First-principles data

SrN2Br2 (C2/m, No. 12) was studied in HSE, where its theoretical band gap equals 6.34 eV. CsKNaAlH2F4 (I-4m2) was studied in r²SCAN+rVV10, where its bulk modulus equals 43 GPa. A two-dimensional crystal of InGaSSe (Cm, No. 8) (3 layers) was studied in r²SCAN+D3(BJ), where its energy of cleavage equals 0.38 J/m^2. Ga3N2As (P3m1, No. 156) (+2% biaxial strain in the (10-10) plane) was studied in HSE, where its DOS within ~0.4 eV of EF equals 0.069 states/eV per atom and its mean biaxial stress (tension positive) equals 5.003 GPa. Within r²SCAN+rVV10 with HSE06 band edges, N on S's site in BaS2 (C2/c) (in the growth that favours it most) is found to have a formation energy (charge +1, Fermi level at VBM) of 2.78 eV, a formation energy (charge 0, Fermi level at VBM) of 3.75 eV and a formation energy (charge -1, Fermi level at VBM) of 5.63 eV. Li4CrNbO6 (C2, No. 5) was studied in r²SCAN+U shifted to the HSE06 gap, where its absorption threshold for vertical transitions at α = 1 μm⁻¹ equals 4.42 eV, its theoretical blueshift of the absorption onset from the bandgap equals 0.15 eV, its absorption threshold for vertical transitions at α = 10 μm⁻¹ equals 4.63 eV, its direct absorption coefficient at 589 nm equals 0.00 per μm and its ideal solar conversion efficiency of a 0.5 micron thick PV cell without phonon-assisted absorption equals 0.0 %. Fe-B metallic glass (30 at.% B, balance Fe) was studied in r²SCAN (remark: a learned potential made the glass), where its harmonic lattice specific heat CV at 100 K equals 0.223 J/(g K), its harmonic lattice specific heat CV at 150 K equals 0.333 J/(g K), its harmonic lattice specific heat CV at 200 K equals 0.405 J/(g K), its harmonic lattice specific heat CV at 250 K equals 0.453 J/(g K), its harmonic lattice specific heat CV at 300 K equals 0.485 J/(g K) and its harmonic lattice specific heat CV at 400 K equals 0.524 J/(g K). AgBSe2 (I-42d) was studied in r²SCAN + spin-orbit coupling, where its r2SCAN gap with SOC equals 2.10 eV. Cu3FeSe2S2 (Cmm2, No. 35) (1 + 1 superlattice) was studied in r²SCAN, where its bulk modulus equals 39 GPa. The (012) face of AlPS4 (I222, No. 23) was studied in r²SCAN+rVV10, where its surface energy γ equals 0.13 J/m^2. B and Ta on each other's sites in Ta3B4 (Immm) (charge: 0) was studied in r²SCAN (remark: ends as another defect, in which an exchanged atom lies far from the site that it was given), where its total energy change on exchanging the positions of two nearby atoms equals 8.84 eV. Within r²SCAN+rVV10, Co4Ni3 (R3, No. 146) is found to have a theoretical band gap of 0.00 eV. The (210) surface of Mn3CoGe (P213) was studied in r²SCAN, where its surface energy γ equals 1.71 J/m^2. Au8Pb2Sb (C2/m, No. 12) was studied in PET-MAD-S 1.6 (machine-learned potential), where its lowest ω_opt(Γ) (< 0 if imaginary) equals 17.69 1/cm. Pt3In2S2 (R-3m, No. 166) (on the lattice of Rh3In2S2) was studied in r²SCAN, where its theoretical band gap equals 0.00 eV. SrBi2O4 (C2/m, No. 12) (orbitals: Bi O Sr) was studied in r²SCAN+rVV10, where its E_exf per unit area equals 22.3 meV/Å², its monolayer VBM Bi(s) fraction equals 5 %, its monolayer VBM Bi(p) fraction equals 5 %, its monolayer VBM O(s) fraction equals 0.00 %, its monolayer VBM O(p) fraction equals 86 % and its monolayer VBM Sr(s) fraction equals 0.00 %. Within HSE, Ag2PbMnF8 (P2/m, No. 10) is found to have a theoretical smallest direct gap of 2.31 eV and a theoretical Eg (with SOC) of 2.17 eV. Within PBEsol+DMFT, VNi7 (Fm-3m) (+3% biaxial strain in the (001) plane) is found to have a largest persistent d-electron local moment in the paramagnet of 0.347 μ_B, a maximum short-time (τ = 0) d-shell moment of 1.942 μ_B and a quasiparticle mass enhancement of 1.872. LaRuPF (P4/nmm, No. 129) was studied in r²SCAN, where its principal component of the electric field gradient at the lanthanum site equals -4.11 ×10²¹ V/m², its lanthanum electric field gradient (EFG) asymmetry parameter equals 0.00, its magnitude of CQ(La) equals 20.5 MHz, its highest-frequency La NQR line equals 4.38 MHz, its principal component of the electric field gradient at the ruthenium site equals 2.69 ×10²¹ V/m² and its ruthenium electric field gradient (EFG) asymmetry parameter equals 0.00. Within r²SCAN, the dilute limit of Zr doping in D03 Ta3W (Fm-3m, No. 225) (remark: it replaces W) is found to have a dissolution enthalpy under solute-saturated conditions of 0.60 eV and a volume difference relative to the pure host of 6.6 Å³ per solute atom. Mg3AuSn (Pmma, No. 51) was studied in r²SCAN, where its Au 5d PDOS at EF (states/eV/Au atom) equals 0.040, its Sn 5s PDOS at EF (states/eV/Sn atom) equals 0.069 and its Sn 5p PDOS at EF (states/eV/Sn atom) equals 0.46. Within r²SCAN+U shifted to the HSE06 gap, YCrO3 (C2/c, No. 15) is found to have an absorption threshold for vertical transitions at α = 1 μm⁻¹ of 4.67 eV, a theoretical blueshift of the absorption onset from the bandgap of 0.46 eV, an absorption threshold for vertical transitions at α = 10 μm⁻¹ of 5.22 eV, a direct absorption coefficient at 589 nm of 0.00 per μm and an ideal solar conversion efficiency of a 0.5 micron thick PV cell without phonon-assisted absorption of 0.0 %. K2PbMnI6 (R-3, No. 148) was studied in r²SCAN+U+rVV10, where its in-plane electron effective mass m*ab equals 0.79 m_0 and its electron effective mass along [001] equals 0.67 m_0. Within GW (G0W0 from r²SCAN), Cs3ZnH5 (I4/mcm, No. 140) is found to have a theoretical smallest direct gap of 5.04 eV, a QP renormalization factor Z_VBM of 0.78, a CBM quasiparticle weight Z of 0.84, a theoretical Eg (with SOC) of 5.04 eV and a theoretical smallest same-k valence-to-conduction gap with SOC of 5.04 eV. Mn7Pd9 (I4/mmm, No. 139) (at 12 GPa) was studied in GGA-PBEsol (remark: not the ground state), where its V/N equals 13.5 Å³ per atom. AuGe (Fddd, No. 70) was studied in r²SCAN, where its ε2^inter(3 eV) equals 9.2 and its ε2^inter(5 eV) equals 4.6. In(TeO3)Cl (P21/c) was studied in r²SCAN+rVV10, where its principal component of the electric field gradient at the chlorine site equals -9.63 ×10²¹ V/m², its chlorine electric field gradient (EFG) asymmetry parameter equals 0.02, its magnitude of CQ(Cl) equals 19.0 MHz and its highest-frequency Cl NQR line equals 9.51 MHz. Y2Ga6Al (P-3m1, No. 164) was studied in r²SCAN, where its Drude plasma frequency in the a direction equals 5.1 eV and its ħω_p,c equals 3.9 eV. Within HISS, V6MnCo (Cmmm, No. 65) (Cmmm order) is found to have a DOS within ~0.4 eV of EF of 0.690 states/eV per atom. CsRb3K2As2 (P3m1, No. 156) was studied in r²SCAN+rVV10, where its energy above the ground-state hull equals 3 meV/atom, its cohesive energy per atom equals 1.86 eV per atom and its mass per unit volume equals 3.17 g cm⁻³. orthorhombic Ag2SO4 (Fddd) was studied in LAK, where its unit-cell edge length a equals 5.821 angstrom, its lattice constant b equals 10.613 angstrom and its unit cell dimension c equals 12.780 angstrom. As measured, it has a = 5.796, b = 10.224, c = 12.667 Å (diffraction, on the paper's own axes). Indium on the tin site in α-SnO (P4/nmm, No. 129) was studied in HSE, where its net spin magnetic moment ms at defect charge -1 equals 0 μ_B.